DFT results

compound  space group  system  experiment  functional  remark  result
tin(IV) oxide  Pbcn, #60  -  SnO2 (P42/mnm): band gap 3.7 eV (n-type); SnO2 (rutile, P42/mnm): band gap 3.8 eV (powder, UV-vis-NIR diffuse reflectance)  r2SCAN meta-GGA  -  calculated Eg (direct) 1.95 eV; calculated band-gap energy (incl. SOC) 1.95 eV
Li2TaO3  C2/m  -  -  r2SCAN meta-GGA  -  density of states effective mass for electrons 3.1 mₑ; effective DOS Nc (T = 300 K) 1.4e+20 per cm³; CB1–CB2 separation 0.76 eV; hole eff. mass 1.9 mₑ; mdh* 2.3 mₑ; Nv at 300 K 9e+19 per cm³
NaAlGeSe3  P21/m  -  -  r2SCAN+rVV10 shifted to the HSE06 gap  -  calculated energy difference ΔE (absorption onset minus band gap) 0.24 eV; photon energy at which the direct absorption coefficient reaches 10 μm⁻¹ 2.45 eV; α at 589 nm (direct transitions only) 2.7 per μm; maximum theoretical PV efficiency for a 0.5-micrometer-thick absorber (direct absorption only) 21.9 %
ordered AlP₀.₆₂₅Sb₀.₃₇₅  Pm, #6  constrained to the Ga₈P₅Sb₃ lattice  -  PET-OMAD-S (machine-learned potential)  -  lowest optical-branch frequency at the BZ center (negative for an imaginary mode) 44.04 cm^-1
ordered K₁.₅Na₀.₅BeF₄  P3̄m1, #164  -  -  r2SCAN shifted to the HSE06 gap  -  ordinary refractive index at 589 nm 1.37; nc(589 nm) 1.38
rhodium(110) [Fm3̄m] grown on trichromium silicide (110) [Pm3̄n]  -  -  -  r2SCAN+rVV10  -  W_sep 6.91 J m⁻²; minimum distance across the interface d_min 2.33 Å; work function of Rh minus that of Cr₃Si 0.54 eV
Y₃Ir₃Si  C2/m, #12  -  -  r2SCAN meta-GGA  -  reflectivity at 450 nm 54 %; reflectivity at 550 nm 54 %; reflectivity at 633 nm 58 %; reflectivity at 650 nm 58 %
Ba2Pd6InSi  R-3m  -  -  r2SCAN meta-GGA  -  volume-specific absorption cross-section σ_abs/V of a small sphere in H₂O (400–700 nm) 23 μm²/μm³; volume-specific absorption cross-section σ_abs/V of a small sphere in H₂O (700–1350 nm) 5.6 μm²/μm³
Tl₂MnCr₂Te₆  C2/m, #12  -  -  r2SCAN+rVV10  -  absolute value of the spin moment μS at the Mn site (SOC included) 3.93 μ_B; absolute value of the spin moment μS at the Cr site (SOC included) 3.18 μ_B; absolute value of the spin moment μS at the Te site (SOC included) 0.16 μ_B; total spin mag. moment incl. SO coupling 9.46 μB per formula unit
ScZrSn  P4/nmm  -  -  r2SCAN meta-GGA  -  average Bader charge of Sc 1.46 e; average Bader charge of Zr 0.50 e; average Bader charge of Sn -1.97 e
BaSrMgSb₂  Cmc2₁, #36  -  -  r2SCAN + spin-orbit coupling  The undoped crystal's own electrons and holes change the coefficient by 10 μV/K or more up to 10¹⁸ per cm³ at 900 K, and the second set's often at heavier doping and lower temperature too. Those values hang on the gap, and on giving electrons and holes the same relaxation time. r2SCAN usually makes a gap too narrow. HSE06 gives these bands a gap of 0.86 eV  undoped electrical conductivity over relaxation time along the a axis at 600 K 0.0046 ×10¹⁸ per Ω m s; undoped electrical conductivity over relaxation time along the a axis at 900 K 0.093 ×10¹⁸ per Ω m s; ratio of b-axis electrical conductivity to relaxation time at 600 K without doping 0.0013 ×10¹⁸ per Ω m s; ratio of b-axis electrical conductivity to relaxation time at 900 K without doping 0.025 ×10¹⁸ per Ω m s; intrinsic electrical conductivity in the c direction divided by the relaxation time at 600 K 0.0026 ×10¹⁸ per Ω m s; intrinsic electrical conductivity in the c direction divided by the relaxation time at 900 K 0.047 ×10¹⁸ per Ω m s
cotunnite-type barium dihydride  -  holes  -  HSE06 + spin-orbit coupling  -  thermoelectric power (TEP) at 600 K with doping of 1e+18 per cubic centimetre 681 μV K⁻¹; thermoelectric power (TEP) at 600 K with doping of 1e+19 per cubic centimetre 482 μV K⁻¹; thermoelectric power (TEP) at 600 K with doping of 1e+20 per cubic centimetre 285 μV K⁻¹; thermoelectric power (TEP) at 600 K with doping of 1e+21 per cubic centimetre 106 μV K⁻¹
Na₃Ca₂TaSe₆  C2/m, #12  -  -  r2SCAN+rVV10  -  conduction-band effective mass 1.00 mₑ
Sr₂Pd₂Ge  C2/c, #15  -  -  r2SCAN meta-GGA  -  plasma energy ħω_p 2.62 eV; rms Fermi velocity ⟨v_F²⟩^(1/2) 3.23 ×10⁵ m/s; bulk resistivity × electron mean free path 25.1 ×10⁻¹⁶ Ω m²; min. plasma freq. 2.14 eV; maximum plasma frequency 3.35 eV; ρ × λ (best axis) 16.4 ×10⁻¹⁶ Ω m²
K2PaF7  C2/c  -  -  r2SCAN+rVV10  -  formation energy -3.80 eV atom⁻¹
FeNb2S6  Cc  -  -  r2SCAN+D3(BJ)  -  formation energy -1.00 eV atom⁻¹
La₃(SeO₃)₄F  P6₃mc, #186  -  -  r2SCAN meta-GGA  -  density of states effective mass for electrons 3.3 mₑ; effective DOS Nc (T = 300 K) 1.5e+20 per cm³; CB1–CB2 separation 0.00 eV; hole eff. mass 10 mₑ; mdh* 11 mₑ; Nv at 300 K 9.8e+20 per cm³
Mg₄IrGa  I4/mcm, #140  -  -  r2SCAN meta-GGA  -  calculated band-gap energy (incl. SOC) 0.00 eV
ScGa₂Ge  P4/mmm, #123  -  -  r2SCAN meta-GGA  -  free-carrier plasma energy without interband screening 7.19 eV; minimum unscreened ħω_p over polarizations 7.12 eV; lowest plasmon energy ħω_pl 15.14 eV; plasmonic quality factor −ε1/ε2 at 633 nm 0.43; opaque-surface solar absorptance α_sol 26 %; VLT (10 nm film) 14 %
AgScSi₂O₆  C2/c, #15  -  -  r2SCAN shifted to the HSE06 gap  -  589 nm refractive index for polarization 27° off the c-axis 1.78; refractive index n along [010] at λ = 589 nm 1.80; refractive index at 589 nm for light polarized at 44° to a 1.82
B3 magnesium selenide  -  -  MgSe (phase not stated): cohesive energy 3.43 eV per atom (heats of formation); MgSe (rock salt, Fm-3m): density 4.2 g/cm³  r2SCAN+rVV10  -  energy above hull (E_hull) 24 meV/atom; cohesive energy of the solid 3.71 eV atom⁻¹; density ρ 3.29 g/cc
Sn₂Ge₃Si  Cm, #8  -  -  r2SCAN meta-GGA  -  calculated band gap Eg 0.16 eV
HgGeSe  P3m1, #156  -  -  rSCAN  doubtful: it includes the strain energy of another functional's geometry  formation energy -0.08 eV atom⁻¹
RbCuTe  P6̄m2, #187  -  -  r2SCAN+rVV10  -  me* (∥ ab) 0.12 mₑ; electron effective mass along [001] 0.39 mₑ